When trigonal Pb3Mg3(TeO6)(PO4)2 in P321 is calculated with r2SCAN+rVV10, the crystal density is 5.82 g cm⁻³, the formation energy with respect to competing phases is -1 meV per atom and the cohesive energy of the solid is 5.03 eV per atom. As measured, it has a density of 5.763 g/cm³ (trigonal, calculated from X-ray cell).
We ran PBEsol on B1 CaTe ((001) plane strained biaxially by -1%) and found that its crystal density is 4.549 g cm⁻³, its nearest-neighbor distance averaged over all atoms is 3.114 angstrom, its shortest center-to-vertex distance in the Te coordination polyhedron is 3.114 angstrom, its maximum distance from Te to its first-shell neighbors is 3.155 angstrom and its relative change in the (001) interplanar spacing is 0.294 %. As measured, unstrained CaTe (B1, Fm-3m) has a density of 4.33 g/cm³.
We ran GFN1-xTB (tight binding) on hexagonal Ti in P6/mmm (under biaxial strain of -1.5% in the (0001) plane, other dimensions fixed) and found that its ΔE vs. the undeformed cell is 6.801 meV per atom and its half-trace of the in-plane stress tensor (compression negative) is -5.987 GPa.
When orthorhombic RbLuF4 in Pmma is calculated with r2SCAN, the formation energy per atom is -3.92 eV per atom.
When cubic BAs in F-43m (+2.4% uniaxial strain along [111]) is calculated with PBEsol (remark: without LO-TO splitting), the highest-frequency Γ mode without LO–TO splitting is 686 cm⁻¹. When unstrained BAs (zinc blende, F-43m) is measured, the highest zone-centre phonon is 697.7 cm⁻¹ (single crystal, Raman spectroscopy).
We ran VASP (PBE+U) on the Ba impurity in a 20 nm Ga23In13N36 layer and found that its defect level above the VBM is 0.9486 eV, its electron capture barrier is 0.202 eV and its log10 SRH carrier lifetime is -7.54 s.
We ran r2SCAN on tetragonal SrPt2As2 in P4/nmm and found that its crystal density is 10.41 g cm⁻³, its formation energy with respect to competing phases is 77 meV per atom, its cohesive energy of the solid is 4.62 eV per atom and its N(EF) is 0.61 per eV per atom.
We ran r2SCAN on tetragonal BiPO4 in I4_1/a and found that its crystal density is 7.16 g cm⁻³, its formation energy with respect to competing phases is 47 meV per atom and its cohesive energy of the solid is 4.88 eV per atom. When BiPO4 (P21/m) is measured, the density is 6.323 g/cm³.
When monoclinic SbS2 in C2/m is calculated with r2SCAN, of the electrons alone, at long wavelengths, the n_max − n_min is 0.840 and the refractive index is 3.459.
We ran HSE06 on monoclinic K2Li2GeS4 in P2/c and found that its volume per atom is 23.1 Å³/atom.
When tetragonal ZrGa in I4_1/amd is calculated with r2SCAN, the net transport spin polarization along the majority-spin direction is 0.0 %, the smallest principal plasma frequency is 2.17 eV, the plasma frequency maximized over polarization directions is 3.67 eV, the resistivity scaling figure of merit ρ0 × λ is 19.7 10⁻¹⁶ Ω m², the best-axis ρλ product is 15.4 10⁻¹⁶ Ω m² and the worst-axis ρλ product is 44.2 10⁻¹⁶ Ω m².
When monoclinic CuCoF6 in C2/m is calculated with r2SCAN+U, the crystal density is 4.04 g cm⁻³.
We ran PBEsol on monoclinic PdNiSi2 in P2_1 and found that its separation of the closest pair of atoms is 2.391 angstrom.
When trigonal VWSe2Cl2 in P3m1 is calculated with r2SCAN+rVV10, the crystal density is 6.19 g cm⁻³, the formation energy with respect to competing phases is 24 meV per atom and the cohesive energy of the solid is 4.73 eV per atom.
We ran r2SCAN on orthorhombic IrRuRh3NiAl6 in Fmmm and found that its volume per atom is 13.0 Å³/atom.
We ran PBEsol+DMFT at 600 K, paramagnetic on trigonal MnTcI6 in P312 (double counting: following, kelvin: 600) and found that its paramagnetic bandgap Eg calculated with DMFT is 1.5 eV, its largest screened local moment along one axis from paramagnetic DMFT is 4.8 Bohr magnetons and its largest equal-time local moment along one axis in DMFT is 4.81 Bohr magnetons.
When tetragonal Cu2Se in P4_32_12 is calculated with r2SCAN+rVV10, the formation energy per atom is -0.05 eV per atom. As measured, Cu2Se (α) has a formation enthalpy of -59.3 kJ/mol (298.15 K, direct synthesis calorimetry).
When trigonal In3AlB2P3Sb3 in P31m is calculated with HSE06@PBE, the computed energy band gap is 1.25 eV.
We ran QSGW with the vertex on orthorhombic Mo3Se2S4 in Cmcm and found that its Eg (QSGW with vertex corrections) is 1.39 eV and its minimum vertical gap Eg,dir at the vertex-corrected QSGW level is 1.49 eV.
When orthorhombic ScInGaN3 in Imm2 ((001) plane strained biaxially by +2.4%) is calculated with PBEsol, the static dielectric constant is 12.8.
When the monoclinic Mg3ZnO4(010) surface in C2/m (film 6.0 angstroms in thickness) is calculated with rigid-ion Morse (force field), the surface energy is 1.98 J m-2.
When hexagonal TcN in P6_3/mmc is calculated with r2SCAN, the computed energy band gap is 0.00 eV.
When fluorite CeO2 is calculated with LDA (remark: doubtful), the CBM effective mass is 3.19 m0.
When cubic TiNi5 in F-43m is calculated with PBE, the mean density of states in a window of roughly ±0.2 eV centred on EF is 1.029 states/eV per atom.